Lattice constant a: calculated and measured

UNBr (P4/nmm): calculated: PBEsol 3.782 Å; rVV10 3.887 Å | measured: 3.944 Å (diffraction)
YbFe2Ge2 (I4/mmm): calculated: r2SCAN 3.898 Å; PBEsol 3.857 Å | measured: 3.924 Å (CeAl2Ga2 type); 3.936 Å (powder XRD)
TcCl3 (R-3m): calculated: r2SCAN+D3(BJ) 10.16 Å; r2SCAN+rVV10 10.15 Å | measured: 10.104 Å (140 K, diffraction)
PuRh2 (Fd-3m): calculated: PBEsol 7.41 Å | measured: 7.488 Å (MgCu2 type)
Cr2Te3 (P-31c): calculated: PBEsol 6.762 Å | measured: 6.799 Å (trigonal, 300 K, powder XRD)
BaHI (P4/nmm): calculated: PBEsol 4.668 Å; r2SCAN 4.738 Å; LDA 4.625 Å | measured: 4.818 Å (PbFCl type); 4.83 Å (tP6); 4.828 Å (PbFCl type)
half-Heusler TiPtSn (F-43m): calculated: PBE0 6.166 Å; HSE06 6.165 Å; LDA 6.107 Å | measured: 6.16 Å (diffraction)
PdTl2 (I4/mcm): calculated: r2SCAN 6.79 Å | measured: 6.712 Å (diffraction)
trigonal Se (P3221): calculated: LDA 3.945 Å; PBE 4.53 Å; r2SCAN 4.507 Å | measured: 4.366 Å (γ, A8, 298 K); 4.35 Å (A8)
Mg3Ir (P63/mmc): calculated: r2SCAN 4.544 Å; PBE 5.916 Å; PBEsol 4.54 Å | measured: 4.549 Å (diffraction)
Heusler LuAu2In: calculated: PBE 6.934 Å; r2SCAN 6.869 Å; PBEsol 6.798 Å | measured: 6.822 Å (diffraction)
cubic perovskite LiSrH3: calculated: PBEsol 3.755 Å | measured: 3.836 Å (293 K, X-ray powder diffraction)